Computed values

We ran r2SCAN with the coupling to phonons on Y2AlSi3 (space group P6/mmm, #191) and found that its γ (r2SCAN) is 11.73 mJ/(mol K²).
We ran WC on WRe2O9 (space group P4/mmm, #123) (remark: doubtful: it includes the strain energy of another functional's geometry) and found that its E_f is -1.88 eV per atom.
We ran AM05 on rock-salt ScSb (space group Fm-3m) and found that its average DOS within approximately ±0.2 eV of the Fermi level is 0.185 states/eV per atom, its ⟨vF⟩ is 6.859 10⁵ m/s, its Voigt–Reuss–Hill shear modulus is 36.99 GPa, its isotropic Young's modulus in the Voigt–Reuss–Hill (VRH) scheme is 94.68 GPa, its elastic stiffness constant C11 is 169.5 GPa and its elastic stiffness constant C12 is 22.76 GPa.
When ordered RuIn0.5Ga1.5 (space group C2, #5) is calculated with r²SCAN, the bulk modulus B is 161 GPa.
We ran HSE on GaBAs2 (space group P-4m2, #115) and found that its computed band gap Eg is 1.05 eV.
We ran GGA-PBE on Ba2ScTaO6 (space group P4/mmm, #123) (remark: doubtful) and found that its lowest optical phonon frequency at Γ (imaginary shown as negative) is -115.5 cm^-1, its average ε∞ is 5.071 and its static refractive index n(0) averaged over directions is 2.252.
We ran PET-OMAD-S (machine-learned potential) on VWC (space group Pmn2_1, #31) and found that its lowest optical phonon frequency at Γ (imaginary shown as negative) is 122.6 cm^-1.
We ran vdW-DF3-opt2 on PdSeS (space group P2_1/c, #14) and found that its density is 5.93 g/cm^3 and its energy relative to competing phases is 39 meV per atom.
We ran GGA-PBEsol on ordered In0.6Al0.4P (space group R3m, #160) (+2.4% uniaxial strain along [0001], other dimensions held) and found that its strain energy is 5.733 meV per atom and its longitudinal stress in uniaxial tension (+) or compression (−) is 3.263 GPa.
When BaPdH6 (space group R-3m, #166) is calculated with HSE, the computed direct gap Eg^dir is 2.98 eV.
When LuCu2Si2 (space group I4/mmm, #139) (on the lattice of CaCu2Si2) is calculated with r²SCAN, the ρ × λ parallel to the c axis is 13.68 10⁻¹⁶ Ω m².
When Rb2(Cl3)(ClO4) (space group I-42m, #121) is calculated with HSE, the net magnetization is 0.00 μ_B/atom.
Experimentally, LiBr (Fm-3m) has a bulk modulus of 24.27 GPa (NaCl structure, Murnaghan fit to 45 kbar, piston displacement compression). We ran GGA-PBE on rock salt LiBr and found that its bulk modulus B is 26 GPa.
Experimentally, SiC (phase not stated) has an electronic permittivity of 6.7 (approximate). When SiC (space group R-3m, #166) is calculated with r2SCAN+rVV10 with independent particles and HSE06's gap, the IPA optical dielectric constant is 6.95, the difference in optical absorption threshold between polarizations is 0.66 eV, the maximum theoretical power conversion efficiency (PCE) of a solar absorber layer 500 nm thick is 16.2 % and the optical absorption coefficient α at 589 nm is 0.92 per μm.
When NOCl (space group Pnma, #62) is calculated with r2SCAN+D4, the principal component of the electric field gradient at the chlorine nucleus is 11.17 10²¹ V/m², the EFG asymmetry parameter η at Cl is 0.88, the ³⁵Cl nuclear quadrupole resonance frequency is 12.39 MHz and the ³⁵Cl quadrupolar coupling constant CQ is 22.07 MHz.
We ran r2SCAN+rVV10 on TlBiFe2O5 (space group P4/mmm, #123) and found that its computed direct gap Eg^dir is 1.62 eV.
We ran PET-OMat-S (machine-learned potential) on the (1 1 0) face of α-WSi2 (4.6 Å film) and found that its E_surf is 2.08 J/m2.
We ran revPBE on cadmium-site aluminum (Al(Cd)) (site 4 of 4) in MgCd4ZnTe6 (space group Cm, #8) (1 in 12) (remark: doubtful: it includes the strain energy of another functional's geometry) and found that its substitutional energy is 0.84 eV.
We ran r2SCAN+rVV10 on Fe2BeSi2 (space group P4/mmm, #123) and found that its density is 5.28 g/cm^3, its energy relative to competing phases is 151 meV per atom, its atomization energy per atom is 4.81 eV per atom and its total DOS at the Fermi energy is 0.63 per eV per atom.
In the lab, ZrAs (P63/mmc) at ambient pressure shows a band gap of 0 eV (metallic, no gap). We ran GGA-PBE on TiP-type ZrAs (at 16 GPa) and found that its computed band gap Eg is 0.00 eV.
When Ti2PH2 (space group P-3m1, #164) is calculated with isotropic Eliashberg theory in PBEsol, the superconducting Tc within the isotropic approximation to Eliashberg theory is 0.0 K.
We ran r2SCAN+rVV10 on Cs2CdH4 (space group I4/mmm, #139) and found that its density is 4.60 g/cm^3, its energy relative to competing phases is 79 meV per atom and its atomization energy per atom is 1.95 eV per atom.
Experimentally, Mg (P63/mmc) has a volume of 23.24 Å³/atom (diffraction). When hcp Mg (space group P6_3/mmc, #194) is calculated with r²SCAN, the volume per atom is 22.6 Å³/atom.
We ran GGA-PBEsol on a neutral Te-on-S antisite in Hg4STe3 (space group Pmm2) (32-atom cell, from the pure elements) (remark: doubtful) and found that its formation enthalpy is 0.00 eV.